First-principles data

With r2SCAN meta-GGA, we obtain for RbK7ZnSn intermetallic (R3m) a volume per atom of 64 Å^3/atom.
Calculations on MgZn2O3 (I4/mmm) (-2.25% uniaxial strain along [001]) with DFT-LDA yield a volume per atom of 9 Å^3/atom.
With r2SCAN+U, we obtain for the lanthanum manganese technetium oxide La2MnTcO6 (P2_1/c) a volume per atom of 13 Å^3/atom.
Calculations on CSi (P3m1) with PET-MAD-S 1.6 (machine-learned potential) yield a volume per atom of 10 Å^3/atom. Measurements on CSi (R3m) find a volume of 10.33 Å³/atom (diffraction).